LiCrS2 (#141) | DFT (r2SCAN) | effective hole mass mh* along the direction of largest mass 6.55 mₑ | energy separation to the next band at the valence band maximum 0.04 eV | minimum CB to CB+1 separation ΔE_min around the CBM 0.05 eV | minimum VB1–VB2 splitting over states near the VBM 0.01 eV
Al3PAs2 (P3m1), +2% biaxial strain in the (10-10) plane | GW (G₀W₀@PBE) | theoretical smallest direct gap 2.508 eV
Li2RhF (#166) | DFT (r2SCAN) | atomic volume 10.5 A^3/atom
LiZn4P3 (#166) | hybrid DFT (HSE06) | theoretical minimum direct energy gap 1.83 eV
CaMg2 (Fd-3m) | DFT-PBEsol | ρ(300 K) for 8 nm × 8 nm wire 27.8 μΩ cm
SrCaCu2O4 (#38) | rev-vdW-DF2 | atomic volume 13.5 A^3/atom
In6PAs5 (#156) | hybrid DFT (HSE06) | theoretical smallest direct gap 0.558 eV
BiSb3Se4Te2 (#6), 2D sheet, 1 layer | PBE+D3(BJ) | cleaving energy 0.41 J m-2
MgNiGa5 (#123) | DFT (r2SCAN) | total magnetic moment per atom 0.00 μB per atom
A15 V3Sn | DFT (LDA) | density of states N(E) averaged over approximately EF ± 0.2 eV 1.534 states/eV per atom
Sc2MgIn (#225) | PBEsol, at 300 K with vibrations | PBEsol volume at 300 K including vibrational effects 21.97 A^3/atom
W2MoSi6 (#12), (100) slab, 5.9 Å film | SevenNet-l3i5 (machine-learned potential) | γ_surf 2.27 J m-2
L21 NbRu2Al, at 12 GPa | DFT-PBEsol (remark: without LO-TO splitting) | highest optical phonon frequency at Γ 334 1/cm
Hf2NbN2 (#139) | DFT (r2SCAN) | atomic volume 13.3 A^3/atom
Ca10V6O25 (#147), no spin | DFT (r2SCAN) | formation energy from the elements -3.07 eV/atom
wurtzite BN, at 16 GPa | PET-OMAD-S (machine-learned potential) | compression modulus 435 GPa [measured: BN (wurtzite, P63mc) at ambient pressure: bulk modulus 400 GPa (300 K)]
ScGa2AlO6 (#8), at 2.5 GPa | hybrid DFT (HSE06) | theoretical smallest direct gap 4.650 eV
ordered Mg0.5Zn0.5Rh (#225) | DFT (r2SCAN) | theoretical density 8.80 g cm⁻³ | decomposition energy (negative if stable) 7 meV per atom | atomization energy per atom 3.97 eV/atom | electronic DOS g(EF) 0.48 per eV per atom
zircon-type ThSiO4 | DFT (r2SCAN) | theoretical density 6.65 g cm⁻³ | decomposition energy (negative if stable) -19 meV per atom | atomization energy per atom 7.29 eV/atom [measured: density 6.7 g/cm³ (thorite)]
α-quartz SiO2 | DFT-PBEsol (remark: doubtful) | harmonic average of the effective mass of holes over crystal directions 3.265 mₑ | ν_VRH 0.062 [measured: Poisson's ratio 0.077 (α, isotropic aggregate average)]
Zr2SnC MAX phase (P63/mmc) | DFT (r2SCAN) | formation energy from the elements -0.88 eV/atom
ordered K0.25Li0.75I (#221) | DFT-PBEsol | one-third of the trace of the high-frequency dielectric tensor 3.777 | n∞ (orientational average) 1.944 | Δn (ne − no) 0.000
SbAs3S6 (#2) | r2SCAN+rVV10 | formation energy from the elements -0.20 eV/atom
ordered Ge0.25Si0.75 (#156) | hybrid DFT (HSE06) | theoretical band gap 1.14 eV
Si3O4NCl (#8), temperature: 300 | DFT (r2SCAN) | phonon thermal conductivity κph in the direction where it is highest, from the Boltzmann equation with r2SCAN at 300 K 16.90 W m⁻¹ K⁻¹ | smallest principal value of the lattice thermal conductivity tensor at 300 K from the Boltzmann transport equation with r²SCAN 13.42 W m⁻¹ K⁻¹ | anisotropy factor κ_lat(max)/κ_lat(min) at T = 300 K from the BTE with the r2SCAN meta-GGA 1.26 | isotropic average of the lattice thermal conductivity tensor at 300 K without isotopic disorder (phonon Boltzmann equation, r2SCAN meta-GGA) 15.24 W m⁻¹ K⁻¹ | mean phonon Γ/ω (r2SCAN, 300 K) 0.9 % | wave-like tunneling fraction of the lattice thermal conductivity at 300 K from the Boltzmann transport equation with r2SCAN 1 %
Ba2HgSn (#225) | DFT (r2SCAN) | theoretical density 6.55 g cm⁻³ | decomposition energy (negative if stable) -33 meV per atom | atomization energy per atom 2.70 eV/atom
LaI2 (#139), 2D sheet, 1 layer | PBE+D3(BJ) | cleaving energy 0.34 J m-2
PbZnS2 (P-4m2) | DFT-PBE | lowest optical phonon frequency at Γ (imaginary shown as negative) 50.74 1/cm
HfZr2MoC4 (#8), (010) slab, 6.5 Å film | DFT-PBE | mean nearest-neighbor separation 2.115 Å | film thickness (nucleus to nucleus) 4.841 Å | shortest interatomic distance d_min 2.015 Å
Cs3BO3 (#55) | DFT (r2SCAN) | formation energy from the elements -2.04 eV/atom
CuGe2P3 (#44) | PBEsol, Reuss's bound at 300 K | PBEsol-calculated K_Reuss at 300 K 85.5 GPa [measured: CuGe2P3 (alloy, F-43m): bulk modulus 86.7 GPa]
HfP (#194) | DFT (LDA) | theoretical density 9.886 g cm⁻³ | mean nearest-neighbor separation 2.605 Å | cell length a 3.580 Å | length of lattice vector c 6.341 Å | avg. NN distance at the Hf site (6 neighbors) 2.605 Å [measured: HfP (hexagonal, P63/mmc): density 9.78 g/cm³ (theoretical density)]